DFT results

| Compound | Space group | Functional | Isochoric heat capacity (50 K) [J/(mol K)] | Isochoric heat capacity (100 K) [J/(mol K)] | Isochoric heat capacity (200 K) [J/(mol K)] | Isochoric heat capacity (298 K) [J/(mol K)] | Isochoric heat capacity (600 K) [J/(mol K)] | Isochoric heat capacity (1000 K) [J/(mol K)] | expt. |
|---|---|---|---|---|---|---|---|---|---|
| trigonal ScGaTeO6 | P-31c | DFT (r2SCAN) | 14.4 | 52.2 | 121.5 | 162.0 | 205.2 | 216.9 | - |
| orthorhombic Ag2GeS3 | Cmc2_1 | DFT (r2SCAN) | 55.8 | 91.8 | 126.0 | 137.4 | 146.4 | 148.2 | - |
| monoclinic MgSnAsP | Cc | r²SCAN+rVV10 | 26.4 | 53.6 | 81.2 | 90.4 | 97.2 | 98.8 | - |
| NaCl-type LaP | - | r²SCAN+rVV10 | 14.2 | 32.0 | 44.0 | 47.0 | 49.2 | 49.6 | heat capacity 44.36 J/(mol K) (single crystal, 300 K, relaxation calorimetry) |
| cubic CoPt7 | Fm-3m | DFT (r2SCAN) | 80.8 | 151.2 | 185.6 | 192.8 | 197.6 | 199.2 | - |
| Cr3AlC2 | P63/mmc | DFT (r2SCAN) | 9.6 | 43.8 | 90.6 | 114.6 | 138.6 | 145.2 | - |
| Pd2SnO6 | C2/m | r²SCAN+rVV10 | 19.8 | 49.5 | 116.1 | 160.2 | 205.2 | 216.9 | - |
| ScGa7N8 | Cm | DFT (r2SCAN) | 30 | 104 | 213 | 283 | 362 | 386 | - |